[r2SCAN+rVV10] C19H15BINO2 (P-1): heat of formation = -0.16 eV atom⁻¹
[MACE-MPA-0 (machine-learned potential)] TaNiIr2 (I-4m2): heat of formation = -0.47 eV atom⁻¹
[PET-OMat-S (machine-learned potential)] Hf4NiGaN2 (P-6m2): heat of formation = -1.08 eV atom⁻¹
[r2SCAN meta-GGA] LaMgPd (Pnma): heat of formation = -0.65 eV atom⁻¹
[r2SCAN meta-GGA] potassium octafluorotantalate(V) (P63mc): heat of formation = -3.39 eV atom⁻¹
[r2SCAN meta-GGA] ScTiSnN (P-6m2): heat of formation = -1.28 eV atom⁻¹
[r2SCAN meta-GGA] BaSrCaTeO6 (Cm): heat of formation = -2.61 eV atom⁻¹
[r2SCAN meta-GGA] MgTe6O13 (R-3): heat of formation = -1.28 eV atom⁻¹ [experimental value: formation enthalpy -2526 kJ/mol (at 298 K, by acid-solution calorimetry)]
[PET-MAD-S 1.6 (machine-learned potential)] CsHgInI6 (P312): heat of formation = -0.93 eV atom⁻¹
[r2SCAN meta-GGA] Y6FePd2 (P21/c): heat of formation = -0.30 eV atom⁻¹
[r2SCAN meta-GGA] ordered Hf0.75Zr0.25N (Pm-3m): heat of formation = -1.89 eV atom⁻¹
[TM] stannite Ag2CdSnS4: heat of formation = -0.32 eV atom⁻¹ [experimental value: Ag2CdSnS4 (phase not stated): formation enthalpy -383.3 kJ/mol (298 K)]
[r2SCAN meta-GGA] CsBiSiO4 (P21/m): heat of formation = -2.20 eV atom⁻¹
[r2SCAN meta-GGA] Rb2YAcO4 (P2/m): heat of formation = -2.81 eV atom⁻¹
[r2SCAN meta-GGA] Hf3O (P6322): heat of formation = -1.45 eV atom⁻¹
[r2SCAN meta-GGA] Mn4C (Pm-3m): heat of formation = -0.08 eV atom⁻¹